First-principles data

Crystal & Symmetry & System & Theory & Remark & Result & measured \\
\hline
BaLa$_2$Si$_6$ & P6/mmm & - & r²SCAN & - & optical absorption per unit volume of a small spherical particle in water between 400 and 700 nm 21 μm²/μm³; optical absorption per unit volume of a small spherical particle in water between 700 and 1350 nm 4.7 μm²/μm³ & - \\
Ta$_3$Te$_4$Se$_2$ & C2/m & - & r2SCAN+rVV10 & - & stiffness matrix element C$_{46}$ 17.2 GPa & - \\
GeS2 & I-42d & +2.4% uniaxial strain along [110] & MACE-MPA-0 (machine-learned potential) & - & atomic volume 25.6 A^3/atom & unstrained GeS2 (I-42d): volume 22.88 Å³/atom (diffraction) \\
Sr$_2$ZnFeO$_6$ & Fm$\bar{3}$m & - & r2SCAN+U & - & intraband plasma frequency 2.13 eV; root-mean-square Fermi velocity 2.10 ×10⁵ m/s; λ × ρ$_0$ 24.2 ×10⁻¹⁶ Ω m²; spin polarization of the current -99 % & - \\
Ba3TaO6 & C2/m & - & r²SCAN & has imaginary modes; without LO-TO splitting & highest optical phonon frequency at Γ 727 1/cm & - \\
TiTa2Nb2 & C2/m & - & r²SCAN & - & ΔH$_f$ 0.02 eV/atom & - \\
R-Nb$_2$O$_5$ & C2/m & Nb monovacancy & HSE & - & trap level E$_t$ − E$_v$ (0/−) 1.58 eV; trap depth E$_c$ − E$_t$ (0/−) 2.24 eV; trap level E$_t$ − E$_v$ (−/2−) 2.51 eV; trap depth E$_c$ − E$_t$ (−/2−) 1.30 eV & - \\
Sc$_4$Hf$_3$TiN$_8$ & R$\bar{3}$m & - & r²SCAN & - & wavelength at the reflectance minimum 490 nm; reflectance at the dip 4 % & - \\
MgIn2O4 & P4122 & at 600 K & r²SCAN & - & cubic anharmonic force as a percentage of the harmonic force at classical thermal displacements 24; 100 × τ$_{4ph}$⁻¹/τ$_{total}$⁻¹ for heat-carrying modes 6; tunnelling contribution as a percentage of thermal conductivity 8 & - \\
TlBiS$_2$ & R$\bar{3}$m & Sn atom occupying a Bi lattice site, under the most favorable growth conditions for the defect & r2SCAN+rVV10 with HSE06 band edges & - & energy of formation for net charge +2 with the electron chemical potential at the VBM 0.26 eV; energy of formation for net charge +1 with the electron chemical potential at the VBM -0.28 eV; energy of formation for net charge 0 with the electron chemical potential at the VBM 0.45 eV; energy of formation for net charge -1 with the electron chemical potential at the VBM 0.82 eV & - \\
MgZnSe$_2$ & Pnma & - & r2SCAN and r2SCAN+rVV10 & - & static relative permittivity 6.9 & - \\
4H-SiC & P63mc & Co on C's site, site 2a at 0 0 0.19 & DD-RSH-CAM & further charges may be stable & trap depth E$_c$ − E$_t$ (0/−) 0.48 eV & - \\
InAlSb$_2$ & R3m & C atom occupying a Sb lattice site, 3a site (0, 0, 0.62), most favorable growth conditions for the defect & r2SCAN+rVV10 with HSE06 band edges & - & energy of formation for net charge 0 with the electron chemical potential at the VBM 2.52 eV; energy of formation for net charge -1 with the electron chemical potential at the VBM 2.54 eV & - \\
CaTiMo(PO$_4$)$_3$ & R3c & - & r2SCAN+U & - & atomic volume 13.3 A^3/atom & - \\
Ge2O3F2 & P-1 & at 300 K & r²SCAN & - & lattice contribution to the thermal conductivity parallel to a 8.1 W/mK; lattice thermal conductivity along [010] 9.6 W/mK; lattice thermal conductivity along [001] 8.3 W/mK & - \\
Sr5Bi2OS & P4/mmm & - & r2SCAN and r2SCAN+rVV10 & has imaginary modes & ε$_∞$ 6.99; refractive index 2.64; linear birefringence 0.110; below-bandgap Fresnel reflectance 0.204; clamped-ion polarisability 44.5 Å³ per formula unit; highest LO frequency of the IR-active modes 358 1/cm & - \\
TaTiNbW4Cr & Cm & - & r²SCAN & - & N(E) within ~0.4 eV of E$_F$ 0.840 states/eV per atom; energy relative to the composition-weighted average of TaNb$_2$W$_4$Cr and TaTi$_2$W$_4$Cr in their R$\bar{3}$m forms -2.060 meV/atom & - \\
mullite-type Bi$_2$Al$_4$O$_9$ & - & Fe atom occupying an Al lattice site, site multiplicity 4, Wyckoff letter e, coordinates 0 0 0.26 & r2SCAN with HSE06 band edges & - & zero-phonon line for electron capture in charge state +1 2.82 eV; relaxation energy for electron capture in charge state +1 1.14 eV; avg. phonon energy (e⁻ capture at q = +1) 78 meV; lower bound on the Huang–Rhys factor S for electron capture in charge state +1 14.6; luminescence peak if a centre of charge +1 captures an electron radiatively 1.68 eV & - \\
Sr$_3$Al$_2$As$_4$ & C2/c & Pb atom occupying an Al lattice site, 1/8 substitution & DD-r2SCANH & doubtful & theoretical largest energy gap near the Fermi level 0.630 eV & - \\
Ba$_2$SrOsO$_6$ & I4/m & - & r²SCAN & - & Néel temperature 61 K; mean-field transition temperature T$_{MF}$ 79 K; bandwidth of spin-wave excitations 31 meV & - \\
hematophanite-type Pb$_4$Fe$_3$O$_8$Br & - & - & r2SCAN+SOC & - & MAE per unit volume -0.98 MJ/m³; magneto-crystalline anisotropy energy E$_{MCA}$ -0.49 meV per magnetic atom & - \\
Cu$_2$Sc$_2$O$_5$ & Pna2$_1$ & (110) surface, CuO termination above half a layer of Sc$_2$O$_2$ and ScO$_3$ & r²SCAN & - & energy of occupied surface states above the valence band maximum 0.36 eV; bulk CBM minus lowest unoccupied surface-state energy 0.25 eV; average surface stress (f$_{xx}$ + f$_{yy}$)/2 (positive in tension) 0.6 N/m & - \\
Cs$_3$Tb$_2$DyS$_6$ & C2/m & Tb monovacancy & r2SCAN+rVV10 with HSE06 band edges & further charges may be stable & full width at half maximum of the emission band at room temperature for electron capture at charge -2 0.40 eV & - \\
PbPtH$_2$F$_8$ & C2/m & - & r2SCAN+rVV10 & - & minimum hydrogen–fluorine bond distance d$_{min}$ 1.00 Å; minimum platinum–fluorine bond distance d$_{min}$ 1.94 Å; minimum lead–fluorine bond distance d$_{min}$ 2.47 Å & - \\